{"compound": "TeAs2", "space_group": "No. 164", "method": "r2SCAN0", "remark": "doubtful", "theoretical largest eigenvalue gap in the neighborhood of the Fermi level [eV]": 0.400, "theoretical energy gap between occupied and unoccupied states [eV]": 0.400}
{"compound": "HgCu2GeS3Se", "space_group": "No. 8", "system": "tellurium atom occupying a selenium lattice site, 1 out of 4", "method": "DFT-HSE06", "theoretical largest eigenvalue gap in the neighborhood of the Fermi level [eV]": 0.977, "theoretical energy gap between occupied and unoccupied states [eV]": 0.977}
{"compound": "GeSi11", "space_group": "C222", "system": "Sn substituting for Ge, 1 in 4", "method": "DFT-HSE06", "theoretical largest eigenvalue gap in the neighborhood of the Fermi level [eV]": 1.086, "theoretical energy gap between occupied and unoccupied states [eV]": 1.086}
{"compound": "ilmenite-type magnesium metagermanate", "system": "carbon atom occupying a germanium lattice site, 1 out of 8", "method": "DFT-HSE06", "theoretical largest eigenvalue gap in the neighborhood of the Fermi level [eV]": 5.013, "theoretical energy gap between occupied and unoccupied states [eV]": 5.013, "measured": "undoped MgGeO3 (Pbca): optical gap 5.68 eV (polycrystal, 295 K, diffuse reflectance)"}
{"compound": "MnNiF6 (manganese nickel fluoride)", "space_group": "No. 148", "system": "titanium atom occupying a manganese lattice site, 1 out of 4", "method": "DFT-HSE06", "theoretical largest eigenvalue gap in the neighborhood of the Fermi level [eV]": 3.492, "theoretical energy gap between occupied and unoccupied states [eV]": 3.492, "net magnetic moment of the simulation cell (spin only) [μB]": 17, "maximum spin magnetic moment on a single atom [μB]": 2.951}
{"compound": "cesium fluoroborate", "space_group": "No. 62", "method": "DFT-PBEsol", "theoretical largest eigenvalue gap in the neighborhood of the Fermi level [eV]": 7.801, "theoretical energy gap between occupied and unoccupied states [eV]": 7.801}
{"compound": "pyrite-type stannic oxide", "space_group": "No. 205", "system": "nickel atom occupying a tin lattice site, 1 out of 16", "method": "DFT (LDA)", "theoretical largest eigenvalue gap in the neighborhood of the Fermi level [eV]": 0.810, "theoretical energy gap between occupied and unoccupied states [eV]": 0.810, "measured": "undoped SnO2 (P42/mnm): band gap 3.6 eV (bulk)"}
{"compound": "hexagonal rubidium hexafluorogermanate", "space_group": "No. 186", "system": "barium atom occupying a rubidium lattice site (site 1 of 2), 1 out of 8", "method": "DFT-HSE06", "theoretical largest eigenvalue gap in the neighborhood of the Fermi level [eV]": 4.705, "theoretical energy gap between occupied and unoccupied states [eV]": 1.440}
{"compound": "Ti2MnF9 (titanium manganese fluoride)", "space_group": "No. 164", "system": "oxygen atom occupying a fluorine lattice site (next to 1 Mn and 1 Ti), 1 out of 27", "method": "DFT-HSE06", "theoretical largest eigenvalue gap in the neighborhood of the Fermi level [eV]": 1.622, "theoretical energy gap between occupied and unoccupied states [eV]": 0.457, "net magnetic moment of the simulation cell (spin only) [μB]": 17, "maximum spin magnetic moment on a single atom [μB]": 4.419}
{"compound": "orthorhombic silicon diphosphide", "space_group": "No. 62", "system": "oxygen atom occupying a phosphorus lattice site (site 1 of 4), 1 out of 32", "method": "HSE06+D3(BJ)", "theoretical largest eigenvalue gap in the neighborhood of the Fermi level [eV]": 1.160, "theoretical energy gap between occupied and unoccupied states [eV]": 0.000, "measured": "undoped SiP2 (Pnma): optical gap 2.06 eV (5.5 K, A-exciton photoluminescence)"}
{"compound": "SrNi2F6 (strontium nickel fluoride)", "space_group": "No. 162", "method": "DFT-HSE06", "theoretical largest eigenvalue gap in the neighborhood of the Fermi level [eV]": 6.323, "theoretical energy gap between occupied and unoccupied states [eV]": 6.323, "maximum spin magnetic moment on a single atom [μB]": 1.799}
{"compound": "H2MnPCO6", "space_group": "No. 12", "system": "arsenic atom occupying a phosphorus lattice site, 1 out of 4", "method": "DFT (LDA)", "theoretical largest eigenvalue gap in the neighborhood of the Fermi level [eV]": 1.685, "theoretical energy gap between occupied and unoccupied states [eV]": 1.685}
{"compound": "YGaAl6N8 (yttrium gallium aluminum nitride)", "space_group": "No. 111", "system": "neutral gallium-on-aluminum antisite (site 1 of 3), 32-atom host supercell", "method": "DFT-HSE06", "theoretical largest eigenvalue gap in the neighborhood of the Fermi level [eV]": 3.982, "theoretical energy gap between occupied and unoccupied states [eV]": 3.982}
{"compound": "Ga2In2BAs5", "space_group": "No. 8", "system": "neutral indium-on-arsenic antisite (site 1 of 5), 50-atom host supercell", "method": "DFT-HSE06", "theoretical largest eigenvalue gap in the neighborhood of the Fermi level [eV]": 0.458, "theoretical energy gap between occupied and unoccupied states [eV]": 0.000, "net magnetic moment of the simulation cell (spin only) [μB]": 0.000, "maximum spin magnetic moment on a single atom [μB]": 0.000}
{"compound": "FeAg2GeSe4", "space_group": "No. 6", "system": "aluminum atom occupying a germanium lattice site, 1 out of 4", "method": "DFT-HSE06", "theoretical largest eigenvalue gap in the neighborhood of the Fermi level [eV]": 1.366}
{"compound": "InAl2BN4", "space_group": "P-42m", "system": "neutral N vacancy, 32-atom cell", "method": "DSH", "theoretical largest eigenvalue gap in the neighborhood of the Fermi level [eV]": 2.453, "theoretical energy gap between occupied and unoccupied states [eV]": 1.107, "net magnetic moment of the simulation cell (spin only) [μB]": 1, "maximum spin magnetic moment on a single atom [μB]": 0.095}